First-principles data

r2SCAN+rVV10 run on Al(SCN)S (P-1) finished: ΔEf = -0.49 eV/atom
the RPA on the volume (on PBEsol's orbitals) run on SrHgCl4 (I41/a) finished: RPA atomic volume = 27.14 Å3/atom
vdW-DF-cx run on copper thiogallate (R-3m) finished: min. optical phonon freq. at Γ (imag. as negative) = 56.27 1/cm
HSE06 run on Rb2LiAlF6 (Fm-3m) finished: calculated smallest direct band-gap energy Eg,dir = 9.74 eV, mass per unit volume = 3.92 g cm⁻³, energy above the lowest-energy combination of other phases = 25 meV/atom
PBEsol run on TiNiSb (F-43m) finished: mean atomic volume = 16.9 Å3/atom; vs experiment: volume 16.92 Å³/atom (diffraction)
HSE06 run on LuMgHfN3 (Imm2) finished: calculated electronic band gap = 1.47 eV
PBEsol run on Pt2HfAl (P63/mmc) finished: bulk resistivity at room temperature = 21.2 μΩ cm
HSE06 run on manganous oxide (I-4m2) finished: mean atomic volume = 13.1 Å3/atom; vs experiment: MnO (Fm-3m): volume 10.96 Å³/atom (diffraction)
r2SCAN+rVV10 run on Ba3SrIrPt3 (P63/mmc) finished: mass per unit volume = 9.10 g cm⁻³, energy above the lowest-energy combination of other phases = 51 meV/atom, atomization energy per atom = 5.00 eV/atom, density of states at the Fermi level = 0.28 per eV per atom
PBEsol run on TiWMoNi (F-43m) finished: Debye temperature derived from elastic moduli = 358.2 K
r2SCAN run on L12 Pt3Sn (Pm-3m), under 4 GPa finished: mean atomic volume = 16.0 Å3/atom; vs experiment: Pt3Sn (Pm-3m) at ambient pressure: volume 16.00 Å³/atom (diffraction)
r2SCAN+rVV10 run on Rb3CuPb4 (Pmmn) finished: incompressibility = 16 GPa
r2SCAN run on rubidium hexafluoroantimonate (R-3) finished: energy gain upon hole self-trapping = 1.59 eV, energy of the self-trapped hole level above the valence band maximum = 4.19 eV
r2SCAN run on ZrTiGe2 (Pmn21) (remark: doubtful: it includes the strain energy of another functional's geometry) finished: ΔEf = -0.74 eV/atom
r2SCAN run on AuSnSb (P213), spin-unpolarized finished: ΔEf = -0.10 eV/atom
r2SCAN run on MgNi2In2Sn (R3m) finished: mean atomic volume = 19.2 Å3/atom